r2SCAN meta-GGA gives stannite Cu2HgGeS4 a V/N of 19.9 Å3/atom. In experiments on it, the volume is 19.84 Å³/atom (diffraction).
r2SCANh gives Zn2Ti5O12 (R-3) a V/N of 10.2 Å3/atom.
r2SCAN meta-GGA predicts that Al2W3N6 (P6_3/mcm) has a V/N of 9.7 Å3/atom.
r2SCAN meta-GGA predicts that Zr4Ta2Ga3C3 (C2/c) has a V/N of 15.8 Å3/atom.